Calculated properties

GaTeCl in Pnnm, Ga on Te's site / HSE06 hybrid DFT (remark: further charges may be stable; From another starting structure this defect rearranged the whole cell, so a lower form exists, its energies are upper limits, and its levels may be wrong) / (+3/+2) level relative to the valence band maximum: 0.77 eV / (+3/+2) level's depth below the conduction band minimum: 2.26 eV / (+2/+1) level relative to the valence band maximum: 1.01 eV / (+2/+1) level's depth below the conduction band minimum: 2.02 eV / (+1/-1) level relative to the valence band maximum: 1.37 eV / (+1/-1) level's depth below the conduction band minimum: 1.65 eV
tetragonal Ga₉ZnY₂ in P4/mmm / r2SCAN meta-GGA / density of electronic states at ε_F: 0.30 per eV per atom
IrCuAu in P4/nmm / r2SCAN meta-GGA / interband ε_2 at 3 eV: 13 / interband ε_2 at 5 eV: 5.8
cubic Rh₄CaSr in F4̄3m / r2SCAN meta-GGA / unscreened free-carrier plasma energy ħω_p: 4.58 eV / lowest plasmon frequency: 9.67 eV / localised surface plasmon Q factor (−ε_1/ε_2) for 633 nm light: 0.77 / total solar absorptance of an opaque surface: 31 % / daylight transmission at 10 nm thickness: 26 % / mean imaginary dielectric constant ε₂ due to interband transitions at wavelengths of 800 to 2500 nm: 52
CaF₂(111) [Fm3̄m]/Ca₃SiO(110) [Pnma] interface, fit 3 / r2SCAN+rVV10 / interface separation energy: 0.627 J/m² / shortest film–substrate distance: 2.36 angstrom / interfacial dipole energy: -0.699 eV
cubic Ga₈SbAs₇ in F4̄3m, As_{Ga} center, at (0.13, 0.13, 0.13) on a 16e lattice site / r2SCAN with HSE06 band edges (remark: further charges may be stable) / (+2/+1) level relative to the valence band maximum: 0.19 eV / (+2/+1) level's depth below the conduction band minimum: 0.72 eV / (+1/0) level relative to the valence band maximum: 0.56 eV / (+1/0) level's depth below the conduction band minimum: 0.35 eV
a-In–Ga–Zn–O (14.3 at.% In, 14.3 at.% Ga, 14.3 at.% Zn and 57.1 at.% O), point defect Te$_{Ga}$ / HSE06 hybrid DFT (remark: this method failed its lab check; a learned potential made the glass) / standard deviation of the thermodynamic transition level ε(+3/+2) with respect to the VBM, over sites: 0.22 eV / standard deviation of the thermodynamic transition level ε(+2/+1) with respect to the VBM, over sites: 0.17 eV / standard deviation of the thermodynamic transition level ε(+3/+1) with respect to the VBM, over sites: 0.12 eV
a-La₂₀Al₂₀O₆₀ (at.%), Tiᵢ center / HSE06 hybrid DFT (remark: this method failed its lab check; a learned potential made the glass) / standard deviation of the thermodynamic transition level ε(+4/+3) with respect to the VBM, over sites: 0.29 eV / standard deviation of the thermodynamic transition level ε(+3/+2) with respect to the VBM, over sites: 0.41 eV / standard deviation of the thermodynamic transition level ε(+2/+1) with respect to the VBM, over sites: 0.19 eV / standard deviation of the thermodynamic transition level ε(+1/0) with respect to the VBM, over sites: 0.38 eV / standard deviation of the thermodynamic transition level ε(+3/+1) with respect to the VBM, over sites: 0.23 eV / standard deviation of the thermodynamic transition level ε(+2/0) with respect to the VBM, over sites: 0.15 eV
tetragonal Mg₅Li₂S₆ in P4₂/nmc / r2SCAN meta-GGA / volumetric mass density: 1.99 g/cm^3 / formation energy ΔE_cp relative to the most competing phases: 42 meV per atom / cohesive energy of the solid: 3.86 eV atom⁻¹
InS in R-3m, -3% biaxial strain in the (0001) plane / rev-vdW-DF2 / calculated direct gap E_g,dir: 1.093 eV; vs measured: unstrained InS (Pnnm): smallest direct gap = 2.44 eV (single crystal, 300 K, optical measurements)
Y4Ni2AlGe4 in C2/m / r2SCAN meta-GGA / d_NN(Ni–Ge): 2.38 angstrom / d_NN(Al–Ge): 2.75 angstrom / d_NN(Y–Ge): 2.88 angstrom
cubic In₁₂Mg₁₇ in I4̄3m / r2SCAN meta-GGA / reflectivity at 450 nm: 86 % / reflectivity at 550 nm: 85 % / reflectivity at 633 nm: 84 % / reflectivity at 650 nm: 84 %
CoNi3GeSi3 in R3, +3% biaxial strain in the (0001) plane / DFT-LDA / mean density of states in a window of roughly ±0.2 eV centred on E_F: 0.385 states/eV per atom
orthorhombic GeIF₃ in Cmc2₁, pressure: 3 GPa / TASK (remark: doubtful) / m_h* (harmonic average over directions): 2.027 mₑ
I-42d CuAlSe2(110) on F-43m CdTe(110) / r2SCAN+rVV10 with HSE06 band edges / VBO (film − the substrate): -0.0105 eV / CBO (film − the substrate): 1.01 eV
trigonal GaInPAs in P3m1 / r2SCAN meta-GGA / elastic Debye temperature θ_D: 320.7 K
Mg3Pd12Al in P4/mmm / r2SCAN meta-GGA / Pd 4d orbital occupancy per atom: 9.4 / centre of gravity of the occupied Pd 4d states with respect to the Fermi energy: -2.63 eV / Al 3p orbital occupancy per atom: 1.9 / centre of gravity of the occupied Al 3p states with respect to the Fermi energy: -3.92 eV
chalcopyrite ZnSnAs2 in I-42d, -1% biaxial strain in the (001) plane / HSE12s / calculated bandgap: 0.86 eV; vs measured: unstrained ZnSnAs2 (I-42d): band gap = 0.7 eV (polycrystal, thermal gap from Arrhenius slope of high-temperature conductivity)
monoclinic Ca₃Sr₂As₄ in P2₁/c, at 600 kelvin / r2SCAN+rVV10 / third-order force as a percentage of the second-order force for classical thermal displacements: 26 / 100 × τ_4ph⁻¹/τ_total⁻¹ for heat-carrying modes: 18 / coherence contribution to lattice thermal conductivity in percent: 27
cubic double perovskite AlSr₂SbO₆ / RPA on RPBE's orbitals, for r2SCAN's lowest face / surface energy in the random phase approximation: 1.47 J/m²
amorphous Al43Si34Y23 oxide / r2SCAN meta-GGA (remark: a learned potential made the glass) / formation energy per atom (ΔE_f): -3.219 eV atom⁻¹
ZrPtZn in Cmcm / r2SCAN meta-GGA / cell volume per atom: 17.4 Å³/atom
Co2Si3 in Pcca / r2SCAN meta-GGA / cell volume per atom: 11.7 Å³/atom
hexagonal Mn₂Y₃C₆ in P6₃/m / r2SCAN meta-GGA / modulus of rigidity: 66.2 GPa / E: 172 GPa / ν: 0.30 / volumetric mass density: 5.26 g/cm^3 / modulus of hydrostatic compression: 140 GPa / universal anisotropy: 0.52
orthorhombic Au₃Pd₁₃ in Amm2 / r2SCAN meta-GGA / cell volume per atom: 15.4 Å³/atom
cubic Sr₄Li₃CsCl₁₂ in Im3̄ / r2SCAN+rVV10 / electron effective mass: 0.43 mₑ
monoclinic Fe₃YLa₂Si₆ in C2/m, sheared by +3.38% between the [100] and [010] axes / PET-OMAD-S (machine-learned potential) / lowest Γ-point phonon frequency excluding acoustic modes (imaginary reported as negative): 59.43 cm^-1
tetragonal NiPd₂CoFe₄ in I4/mmm, -1.2% isotropic strain within the (001) plane / DFT (PBEsol) / mean density of states in a window of roughly ±0.2 eV centred on E_F: 0.793 states/eV per atom / electron spin polarization in an energy window around E_F: -56.02 % / maximum spin magnetic moment on a single atom: 2.706 Bohr magnetons / magnetocrystalline anisotropy energy (MAE, easy axis positive): 0.022 meV per atom / magnetocrystalline anisotropy energy per unit volume (positive values favor an easy axis): 0.295 MJ/m³ / M_orb for the most magnetic atomic species: 0.056 Bohr magnetons
rhombohedral CaC₆ (0001) surface, half a layer of Ca termination above 6 C / r2SCAN meta-GGA / perpendicular relaxation of the outermost calcium atoms away from the slab's central plane: -0.03 angstrom
hexagonal RhMnAs in P6̄2m / DFT (PBEsol) / resistivity ρ_a at T = 300 K: 160 μΩ cm / c-axis resistivity at 300 K: 170 μΩ cm
MgTe₀.₃₇₅Se₀.₆₂₅–Mg₀.₆₈₇₅Cd₀.₃₁₂₅Se heterointerface, pseudomorphic on ZnTe(001) / HSE06 + SOC / CBO (second layer − the first layer): -0.599 eV / VBO (first layer − the second layer): 0.426 eV / calculated band gap E_g of the first layer: 2.798 eV / calculated band gap E_g of the second layer: 2.624 eV
rhombohedral ULaBa₂O₆ in R3̄ / r2SCAN+U / largest sphere-integrated spin magnetisation: 0.91 Bohr magnetons